Calculated properties

| formula | symmetry | theory | remark | result | lab value |
|---|---|---|---|---|---|
| In2 Te4 V1 | P3̄m1, trigonal | Boltzmann equation in r²SCAN+rVV10 | without scattering by spins | lattice thermal conductivity anisotropy ratio κ_max/κ_min at 300 K (BTE, r2SCAN) 7.23; lowest directional κL at 300 K (r2SCAN, phonon BTE) 1.13 W m-1 K-1; direction-averaged lattice thermal conductivity κL at 300 K from dispersion-corrected r2SCAN 5.8 W m-1 K-1 | - |
| Te1 Zn1 | - | Boltzmann equation in r²SCAN+rVV10 | - | lattice thermal conductivity anisotropy ratio κ_max/κ_min at 300 K (BTE, r2SCAN) 1.00; lowest directional κL at 300 K (r2SCAN, phonon BTE) 20.38 W m-1 K-1; mean relative phonon linewidth at 300 K (dispersion-corrected r2SCAN) 1.1 %; r2SCAN BTE lattice thermal conductivity at 300 K, averaged over x, y and z 20.38 W m-1 K-1 | thermal conductivity = 0.18 W/(cm K), or 18 W/(m K) (cubic, 300 K) |
| Ag1 Cu1 Hg1 Sn1 Te4 | I4̄, tetragonal | Boltzmann equation in r²SCAN | without scattering by electrons | lattice thermal conductivity anisotropy ratio κ_max/κ_min at 300 K (BTE, r2SCAN) 1.11; lowest directional κL at 300 K (r2SCAN, phonon BTE) 1.39 W m-1 K-1; average κL (r2SCAN, 300 K) 1.5 W m-1 K-1 | - |
| Ti5Al2CN2 | R-3m | Boltzmann equation in r²SCAN | without scattering by electrons; metallic, and in good metals electrons carry most of the heat; the lattice part leaves out scattering by electrons, so may be too high | lattice thermal conductivity anisotropy ratio κ_max/κ_min at 300 K (BTE, r2SCAN) 2.49; lowest directional κL at 300 K (r2SCAN, phonon BTE) 13.56 W m-1 K-1; average κL (r2SCAN, 300 K) 27.02 W m-1 K-1 | - |
| zinc-blende BP | F-43m | Boltzmann equation in r²SCAN | - | lattice thermal conductivity anisotropy ratio κ_max/κ_min at 300 K (BTE, r2SCAN) 1.00; lowest directional κL at 300 K (r2SCAN, phonon BTE) 469.91 W m-1 K-1; r2SCAN average phonon linewidth-to-frequency ratio at 300 K 0.1 %; r2SCAN BTE lattice thermal conductivity at 300 K, averaged over x, y and z 469.91 W m-1 K-1 | thermal conductivity = 350 W/(m K) (300 K) |
| double perovskite Ca₂FeMoO₆ | - | Boltzmann equation in r²SCAN | without scattering by electrons or spins | lattice thermal conductivity anisotropy ratio κ_max/κ_min at 300 K (BTE, r2SCAN) 1.21; lowest directional κL at 300 K (r2SCAN, phonon BTE) 4.51 W m-1 K-1; average κL (r2SCAN, 300 K) 4.92 W m-1 K-1 | - |